Calculated properties

| formula | space group | system | expt. | functional | result |
|---|---|---|---|---|---|
| Rh3In3Ga | R-3m | - | - | r2SCAN | ρλ along the worst axis 16.5 ×10⁻¹⁶ Ω m² |
| YbTe | Fm-3m | - | volume = 32.31 Å³/atom (diffraction) | r2SCAN+D3 | volume 30 Å³/atom |
| TiNbMo | Fmm2 | - | - | r2SCAN+rVV10 | volume 17 Å³/atom |
| La2Hf2O5Te2 | I4/mmm | - | - | HSE06 | ε_inf 5.77; refr. index 2.40; birefringence magnitude 0.198; optical reflectivity at photon energies below Eg 0.170; electronic polarizability 32.8 Å³ per formula unit |
| Co6PtNi | C2/m | -1.2% uniaxial strain along [100] | - | PBEsol | magnetization M 1.4 Bohr magnetons per atom |
| Sc2NbGa3 | Cmmm | - | - | r2SCAN | d ln μ/d ln V of the magnetic moment μ 4.31; bulk modulus (K) 101 GPa |
| ZnV2O6 | Pbcn | neutral V vacancy, V-rich | - | r2SCAN | formation energy before relaxation 16.61 eV; change in net magnetic moment 1 Bohr magnetons |
| CaSr3Pd | I4mm | on the lattice of BaSr3Pd | - | PET-MAD-S 1.6 (machine-learned potential) | C44 8.21 GPa; Hill-averaged Poisson ratio 0.279; polycrystalline P-wave velocity 3.179 km/s; polycrystalline shear wave velocity 1.761 km/s; θD from elastic constants 161.8 K |
| FrPuO4 | P4/mmm | - | - | r2SCAN+U | highest spin moment in any atom-centred sphere 1.07 Bohr magnetons |
| Ga4Al2N4SbP | Cm | -1.5% biaxial strain in the (100) plane | - | PET-OMat-S (machine-learned potential) | lowest zone-center optical phonon frequency (negative if imaginary) 108.0 cm^-1 |
| Ca2AgO3 | C2/m | - | - | r2SCAN | density 4.85 g/cm3; energy relative to competing phases 39 meV atom⁻¹; E_coh 4.78 eV atom⁻¹ |
| In2F3 | C2/m | - | - | r2SCAN | computed direct band gap 2.22 eV |